First-principles data

At the r2SCAN with spin–orbit coupling level, electron transport in Cu₃VTeS₃ (space group R3m) (remark: The undoped crystal's own electrons and holes change the coefficient by 10 μV/K or more up to 10¹⁸ per cm³ at 600 K and up to 10¹⁹ at 900 K, and the second set's often at heavier doping and lower temperature too. Those values, of which some even have their sign reversed, hang on the gap, and on giving electrons and holes the same relaxation time. r2SCAN usually makes a gap too narrow. HSE06 gives these bands a gap of 1.56 eV) shows a Seebeck coefficient at 600 K (doping 1e+18 per cm³) of -764 μV/K, a Seebeck coefficient at 600 K (doping 1e+19 per cm³) of -581 μV/K, a Seebeck coefficient at 600 K (doping 1e+20 per cm³) of -384 μV/K and a Seebeck coefficient at 600 K (doping 1e+21 per cm³) of -195 μV/K. At the r2SCAN level, Hf₃NbPd₂ (space group P4/mmm) shows a unscreened plasma energy of free electrons of 4.77 eV, a least unscreened plasma energy over polarisations of 3.82 eV, a lowest plasmon of 12.21 eV, a plasmonic quality −ε1/ε2 at 633 nm of 0.67, a sunlight absorbed by an opaque piece of 37 % and a daylight through a 10 nm film of 34 %. According to r2SCAN, ScRhAu2 (space group I4/mmm) has a mean interband ε2 from 800 to 2500 nm of 27. At the r2SCAN level, Ba5SrPd4 (space group C2/m) shows a magnetisation of 0.018 T and a spin polarisation at Fermi level of -16 %. At the r2SCAN with HSE06 band edges level, the Sc self-interstitial in zircon-type ScPO₄ (under the most favorable growth conditions for the defect) shows a formation energy with Fermi level at valence band top (charge +3) of -5.61 eV, a formation energy with Fermi level at valence band top (charge +2) of -1.93 eV, a formation energy with Fermi level at valence band top (charge +1) of 2.44 eV and a formation energy with Fermi level at valence band top (charge 0) of 7.28 eV. According to r2SCAN+rVV10, Si₆₃N₃₇ glass (at.%, 2.482 g/cc) (remark: a learned potential made the glass; this method failed its lab check; its conductivities tend to be low) has a Allen-Feldman thermal conductivity (100 K) of 0.419 W/(m K), a Allen-Feldman thermal conductivity (150 K) of 0.615 W/(m K), a Allen-Feldman thermal conductivity (200 K) of 0.746 W/(m K), a Allen-Feldman thermal conductivity (250 K) of 0.833 W/(m K), a Allen-Feldman thermal conductivity (400 K) of 0.966 W/(m K) and a Allen-Feldman thermal conductivity (500 K) of 1.01 W/(m K). According to r2SCAN, Sc₃ZrBi₂ (space group P4̄m2) has a sizes of spin moments (with spin-orbit coupling, Zr) of 0.51 μB. According to r2SCAN with HSE06 band edges, Sc-site Co in YSc₂N₃ (space group P3̄m1) (under the most favorable growth conditions for the defect) has a formation energy with Fermi level at valence band top (charge +1) of 2.66 eV, a formation energy with Fermi level at valence band top (charge 0) of 2.79 eV, a formation energy with Fermi level at valence band top (charge -1) of 3.44 eV and a formation energy with Fermi level at valence band top (charge -2) of 4.94 eV. According to r2SCAN, bixbyite In₂O₃ has a volume of 13 Å³/atom. In the lab, it shows a volume of 12.94 Å³/atom (diffraction). At the r2SCAN level, the Ca₂MgCu₂(010) surface (space group C2/c) shows a surface energy of 0.8 J/m2. At the HSE06 level, Sr₂ScNbO₆ (space group Fm3̄m) (keeping the Ba₂ScNbO₆ lattice) shows a calculated band gap of 4.2 eV. According to r2SCAN, Mg3HfRh4 (space group P4/mmm) has a formation energy of -0.7 eV/atom. At the r2SCAN level, Y₂PtB₁₀ (space group Pbam) shows a permittivity at 633 nm (ε1) of 6.5 and a permittivity at 633 nm (ε2) of 11. At the PET-OMat-S (machine-learned potential) level, Rb4GaBr5 (space group I4) (on the lattice of K4GaBr5) shows a lowest optical phonon at the zone centre (negative if imaginary) of 36.58 cm⁻¹. According to HSE12, Pt₅Al₇ (space group Amm2) has a density of states within about 0.4 eV of the Fermi level of 0.257 states/eV per atom. According to r2SCAN+rVV10, SrAg2BiSb (space group P4/nmm) has a quadrupole coupling size (Bi) of 487 MHz, a highest NQR line (Bi) of 81.1 MHz, a field gradient Vzz (Sb) of 5.43 ×10²¹ V/m², a field gradient's asymmetry (Sb) of 0.00, a quadrupole coupling size (Sb) of 71.3 MHz and a highest NQR line (Sb) of 21.4 MHz. According to r2SCAN+rVV10 with HSE06 band edges, the ScPO₄(110) (I4₁/amd)/CaGe₂O₅(101̄) (P1̄) interface has a valence offset (film less substrate) of -0.13 eV and a conduction offset (film less substrate) of 1.91 eV. According to r2SCAN+rVV10, C₄H₁₀Cl₃N₂O₂U (space group P1̄) has an electron mass (along [111]) of 22 m_e. At the HSE06 level, GaGeO3 (space group P-31m) shows a lattice constant a of 4.962 Å, a lattice constant c of 5.852 Å, a density of 5.066 g/cm³, a mean distance to the nearest neighbour of 1.820 Å and a mean distance from Ge to its 3 nearest neighbours of 1.781 Å. According to PBEsol, Al3BP3As (space group Pmm2) (remark: doubtful) has a mean electron effective mass of 0.31 m_e. At the r2SCAN level, YAgSnS₄ (space group Imma) shows an electron Frohlich coupling of 0.541, an electron polaron binding of 18 meV, an electron polaron mass of 0.21 m_e, a hole Frohlich coupling of 1.20 and a hole polaron binding of 40 meV. According to r2SCAN+rVV10, RbK₃Np₂Te₆ (space group C2/m) has a cohesive energy of 3.60 eV/atom, a density of 5.21 g/cm³ and a formation energy with spin-orbit coupling of -1.217 eV/atom. At the r2SCAN, from the optical spectrum level, LiSr₂Ge₆ (space group Amm2) shows a plasma energy of the free electrons of 5.47 eV. According to r2SCAN, K₆TlF₁₂ (space group R3̄) has an electron mass (in the ab plane) of 17 m_e and an electron mass (along c) of 15 m_e. According to PBEsol, the TiTa₄Nb₅(110) surface (space group P4/mmm) (9.3 Å thick) has a work function of 4.7 eV. According to LDA, a two-dimensional (2D) nanosheet of ZrTe₃ (space group P2₁/m) (1 ML) (remark: doubtful: it includes the strain energy of another functional's geometry) has a formation energy of -0.7 eV/atom. According to r2SCAN, Sr₂IrO₅ (space group Pnma) has a shear modulus of 56.0 GPa, a Young's modulus of 142 GPa, a Poisson ratio of 0.26, a density of 6.87 g/cm³, a hydrostatic bulk modulus of 98.4 GPa and a universal anisotropy index of 0.08. At the r2SCAN level, BaZnGa₃ (space group I4̄m2) shows a reflectance (450 nm) of 58 %, a reflectance (550 nm) of 58 %, a reflectance (633 nm) of 54 % and a reflectance (650 nm) of 53 %. According to HSE06 with spin–orbit coupling, holes in KCN (space group Pmmn) has a highest power factor over relaxation time (300 K) of 7.6 ×10¹⁰ W/(m K² s), a highest power factor over relaxation time (600 K) of 18 ×10¹⁰ W/(m K² s) and a highest power factor over relaxation time (900 K) of 22 ×10¹⁰ W/(m K² s). According to r2SCAN, a neutral missing Ga atom (10-fold site) in BaCo₂Ga₉ (space group P6/mmm) (24-atom supercell) has a mean outward shift of the defect site's first shell of neighbours of -0.042 Å and a largest shift of a host atom of 0.162 Å. At the r2SCAN+rVV10 level, Sn5TeS4 (space group C2/m) shows a reflectance (450 nm) of 62 %, a reflectance (550 nm) of 59 %, a reflectance (633 nm) of 58 % and a reflectance (650 nm) of 58 %. At the r2SCAN+D3(BJ) level, AlPS₄ (space group I4̄) (remark: without LO-TO splitting) shows a highest zone-center phonon frequency of 552 cm-1.